Computed values

With PET-MAD-S 1.6 (machine-learned potential), we obtain for MAX-phase Ta2GaC (+2% biaxial strain in the (0001) plane) a mean atomic volume of 14.4 A^3/atom.
With HSE06, we obtain for monoclinic Ba3Zn2Sb4 (space group C2/m) a mean atomic volume of 33.6 A^3/atom.
With r2SCAN+U, we obtain for In2AlCrO6 (space group R3) a mean atomic volume of 10.6 A^3/atom.
With AM05, we obtain for HfO2 (space group C2/m) a mean atomic volume of 14.4 A^3/atom. Measurements on HfO2 (P21/c) find a volume of 11.53 Å³/atom (diffraction).
Calculations on orthorhombic Y3AsO6 (space group Cmc21) with r²SCAN yield a mean atomic volume of 14.2 A^3/atom.
With HSE06, we obtain for tetragonal Ti4O5 (space group I4/m) (+3% uniaxial strain along [001]) a mean atomic volume of 10.1 A^3/atom.
Calculations on monoclinic HfWO5 (space group C2/m) (+0.5% uniaxial strain along [001]) with r²SCAN yield a mean atomic volume of 14.1 A^3/atom.
With r2SCAN+rVV10, we obtain for triclinic C17H16N2O (space group P1) a mean atomic volume of 8.7 A^3/atom. When it is measured, the volume is 9.36 Å³/atom (293 K, diffraction).
Calculations on tetragonal ZrMn2Ge2 (space group I4/mmm) with r²SCAN yield a mean atomic volume of 15.7 A^3/atom.
With rev-vdW-DF2, we obtain for 3R-niobium disulphide a mean atomic volume of 19.4 A^3/atom.
With MACE-MPA-0 (machine-learned potential), we obtain for tetragonal InAl2N3 (space group I-4m2) (+1% biaxial strain in the (001) plane) a mean atomic volume of 12.2 A^3/atom.
Calculations on orthorhombic BaIn3Bi (space group Fmm2) with PET-OMat-S (machine-learned potential) (remark: doubtful: it relaxed to a cell whose proportions differ from the given one's by over 8%) yield a mean atomic volume of 34.5 A^3/atom.
Calculations on Cd6ZnS2Se5 (space group R3m) (-3.6% biaxial strain in the (0001) plane) with r²SCAN yield a mean atomic volume of 25.9 A^3/atom.
Calculations on tetragonal LaScNb2O8 (space group I-4) with GGA-PBEsol yield a mean atomic volume of 12.2 A^3/atom.
Calculations on cubic SrPtSn (space group P213) with LDA yield a mean atomic volume of 26.9 A^3/atom. Experimentally, SrPtSn (Pnma) has a volume of 23.97 Å³/atom (diffraction).
With r²SCAN, we obtain for monoclinic Pd2Cu2Ag3 (space group Cm) (+2% biaxial strain in the (010) plane) a mean atomic volume of 15.1 A^3/atom.